{"formula": "Ba6BiPo2I3", "sg": "C2/m", "xc": "r²SCAN+rVV10", "Po 6p PDOS per atom integrated over occupied states": 5.4, "occupied Po 6p band centre relative to EF [eV]": -3.39, "I 5p PDOS per atom integrated over occupied states": 5.7, "occupied I 5p band centre relative to EF [eV]": -5.56}
{"formula": "V3O5F", "sg": "P21", "xc": "r²SCAN+U", "atomic volume [Å³/atom]": 10.2}
{"formula": "monoclinic strontium tetrafluoroberyllate", "sg": "P2_1/c, #14", "case": "positive charge carriers (holes)", "xc": "r²SCAN+SOC", "remark": "The holes are so heavy that they may hop rather than move in bands, which the calculation assumes", "max. power factor/τ (T = 300 K) [×10¹⁰ W/(m K² s)]": 9.7, "max. power factor/τ (T = 600 K) [×10¹⁰ W/(m K² s)]": 11, "max. power factor/τ (T = 900 K) [×10¹⁰ W/(m K² s)]": 10}
{"formula": "tetragonal BaSrTi2O6(110) [perovskite (100)]/orthorhombic BaCO3(101) interface", "xc": "r²SCAN+rVV10", "work of separation per unit area [J/m^2]": 0.92, "minimum distance across the interface d_min [angstrom]": 2.05}
{"formula": "wurtzite cadmium(II) telluride", "case": "at a pressure of 8 GPa", "xc": "Stillinger-Weber (force field)", "atomic volume [Å³/atom]": 27.8, "expt.": "CdTe (F-43m) at ambient pressure: volume = 34.01 Å³/atom (diffraction)"}
{"formula": "trigonal Mg2PbAs2", "sg": "P-3m1, #164", "xc": "r²SCAN+rVV10", "formation energy per atom [eV/atom]": -0.55}
{"formula": "orthorhombic Sr2PtCuGa4", "sg": "Amm2, #38", "xc": "DFT-r2SCAN", "L*": 76, "a* (CIELAB colour)": 8, "CIELAB yellow-blue coordinate b*": 5, "CIELAB chroma": 9}
{"formula": "Zr5Mn4Pd", "sg": "P4/mmm", "xc": "DFT-r2SCAN", "magnetic moment per atom [Bohr magnetons per atom]": 0.00}
{"formula": "orthorhombic La5IrAu2N", "sg": "Cmc2_1, #36", "xc": "DFT-r2SCAN", "atomic volume [Å³/atom]": 28.0}
{"formula": "rhombohedral Sc2MoAl3", "sg": "R-3m, #166", "xc": "DFT-r2SCAN", "B0 [GPa]": 113}
{"formula": "cubic Rb4KHg3F12", "sg": "Im-3m, #229", "xc": "DFT-r2SCAN", "zz component of the Rb electric-field-gradient tensor in its principal axis system [×10²¹ V/m²]": 0.81, "rubidium electric field gradient (EFG) asymmetry parameter": 0.00, "Rb quadrupolar coupling constant CQ (absolute value) [MHz]": 2.62, "highest NQR transition frequency for Rb [MHz]": 1.31, "zz component of the K electric-field-gradient tensor in its principal axis system [×10²¹ V/m²]": 0.00}
{"formula": "rhombohedral LaOH", "sg": "R-3m, #166", "case": "Cl dopant on an O site (ClO), 1/8 substitution", "xc": "WC", "cell spin magnetic moment [Bohr magnetons]": 1, "largest single-site spin moment (m_max) [Bohr magnetons]": 0.185}
{"formula": "Sc2Pt4GaAl", "sg": "Amm2", "xc": "DFT-r2SCAN", "zz component of the Ga electric-field-gradient tensor in its principal axis system [×10²¹ V/m²]": 4.67, "gallium electric field gradient (EFG) asymmetry parameter": 0.47, "Ga quadrupolar coupling constant CQ (absolute value) [MHz]": 19.3, "highest NQR transition frequency for Ga [MHz]": 10.0, "zz component of the Al electric-field-gradient tensor in its principal axis system [×10²¹ V/m²]": 1.13, "aluminum electric field gradient (EFG) asymmetry parameter": 0.69}
{"formula": "hexagonal aluminium monoselenide", "sg": "P-6m2, #187", "xc": "r²SCAN and r²SCAN+rVV10", "remark": "signs depend on the cell's orientation", "electro-optic coefficient r22 [pm/V]": 1.18}
{"formula": "triclinic C28H20Cl6N4", "sg": "P-1, #2", "xc": "r²SCAN+rVV10 shifted to the HSE06 gap", "calculated optical absorption onset relative to Eg [eV]": 0.01, "E_onset (direct absorption, α = 10/μm) [eV]": 2.31, "direct optical absorption coefficient α at λ = 589 nm [per μm]": 0.00, "theoretical maximum power conversion efficiency of a 0.5 μm thick solar cell from direct absorption [%]": 16.2}
{"formula": "Zn4SeS3", "sg": "P-43m", "case": "N on Se's site", "xc": "r²SCAN with HSE06 band edges", "remark": "further charges may be stable", "unpaired electron count at charge 0": 1, "unpaired electron count at charge -1": 0.00}
{"formula": "trigonal Ba6PtAgAu", "sg": "P-31c, #163", "xc": "DFT-r2SCAN", "formation energy per atom [eV/atom]": -0.49}
{"formula": "monoclinic Na2Zn3(SeO3)4", "sg": "C2/c, #15", "xc": "revPBE", "cell parameter a [angstrom]": 13.285, "unit-cell edge length b [angstrom]": 6.901, "length of lattice vector c [angstrom]": 15.125, "β [deg]": 89.79}
{"formula": "TiVO4", "sg": "Imm2", "case": "(010) surface, 9.4 Å film", "xc": "DFT-PBEsol", "calculated energy band gap [eV]": 0.00}
{"formula": "Zr4Co2In5", "sg": "P2/m", "case": "(100) surface, ending in half a plane of In over In and Zr", "xc": "DFT-r2SCAN", "surface energy γ [J/m^2]": 1.18}
{"formula": "triclinic Rb2SrPu3O12", "sg": "P-1, #2", "xc": "r²SCAN shifted to the HSE06 gap", "static refractive index n(0)": 2.08, "ion-clamped dielectric constant": 4.32, "refractive index at a wavelength of 589 nm": 2.19, "long-wavelength birefringence": 0.083, "optical birefringence at 589 nm": 0.167, "V-number": 11}
{"formula": "orthorhombic ruthenium disulphide", "sg": "Pnnm, #58", "xc": "DFT-r2SCAN", "S quadrupolar coupling constant CQ (absolute value) [MHz]": 26.1, "highest NQR transition frequency for S [MHz]": 13.1}
{"formula": "BiCu3S3", "sg": "P212121", "case": "S on Bi's site", "xc": "r²SCAN with HSE06 band edges", "remark": "further charges may be stable", "unpaired electron count at charge -1": 0.00, "unpaired electron count at charge -2": 1, "unpaired electron count at charge -3": 0.00}
{"formula": "cubic Sc4Rh7Si6", "sg": "Im-3m, #229", "xc": "DFT-r2SCAN", "Re εr at 633 nm wavelength": 7.7, "ε2 at 633 nm": 26}
{"formula": "orthorhombic Na3GaP2", "sg": "Ibam, #72", "xc": "DFT-r2SCAN", "zz component of the Ga electric-field-gradient tensor in its principal axis system [×10²¹ V/m²]": 0.55, "gallium electric field gradient (EFG) asymmetry parameter": 0.16, "Ga quadrupolar coupling constant CQ (absolute value) [MHz]": 2.27, "highest NQR transition frequency for Ga [MHz]": 1.14, "zz component of the P electric-field-gradient tensor in its principal axis system [×10²¹ V/m²]": -5.45, "phosphorus electric field gradient (EFG) asymmetry parameter": 0.22}
{"formula": "tetragonal MgPd5S", "sg": "P4/mmm, #123", "xc": "DFT-r2SCAN", "atomic volume [Å³/atom]": 15.2}
{"formula": "Ruddlesden–Popper Sr3V2O7", "xc": "Meep, on r²SCAN+U with the gap of HSE06", "wire-grid polarization extinction ratio (PER) at 248 nm [dB]": 26.8, "TM transmittance of the wire grid at 248 nm [%]": 47}
{"formula": "tetragonal RhPdAl2", "sg": "P4/mmm, #123", "xc": "DFT-r2SCAN", "position of the reflectivity dip [nm]": 420, "minimum reflectance of the dip [%]": 29}
{"formula": "tetragonal Ti4SiP", "sg": "P4/mcc, #124", "xc": "DFT-r2SCAN", "N(EF) [per eV per atom]": 0.46}
{"formula": "rhombohedral MgZnTe2", "sg": "R3m, #160", "xc": "DFT-HSE06", "calculated energy band gap [eV]": 2.34}
{"formula": "GaAs/InAlP (In fraction 0.4375) heterostructure (substrate: GaAs(110))", "xc": "HSE06+SOC", "valence band offset of GaAs with respect to In0.4375Al0.5625P [eV]": 0.796, "calculated energy gap of GaAs [eV]": 1.30, "calculated energy gap of In0.4375Al0.5625P [eV]": 2.20}
{"formula": "C10H15N3O2", "sg": "P2/c", "xc": "r²SCAN+rVV10", "elastic constant C46 [GPa]": 1.0}